First-principles data

G0W0 with the Wannier-Mott model (from r²SCAN) run on perovskite SrSnO3 (No. 62) (remark: with the binding by the Wannier-Mott model) finished: calculated optical band gap (G0W0-BSE) = 3.81 eV [experiment: band gap = 3.9 eV (powder, 295 K, UV-Vis-NIR reflectance)]
G0W0 with the Wannier-Mott model (from r²SCAN) run on TlBa2NbO6 (No. 87) (remark: with the binding by the Wannier-Mott model) finished: calculated optical band gap (G0W0-BSE) = 3.46 eV
G0W0 with the Bethe-Salpeter equation (from r²SCAN) run on RbGeH3 (No. 11) (remark: estimated for the indirect exciton, with the direct one at 3.96 eV) finished: calculated optical band gap (G0W0-BSE) = 3.73 eV
G0W0 with the Bethe-Salpeter equation (from r²SCAN) run on CsF3 (No. 166) finished: calculated optical band gap (G0W0-BSE) = 1.84 eV, lowest direct exciton energy (G0W0+BSE) = 1.90 eV, calculated exciton binding energy included in the optical gap = 4.57 eV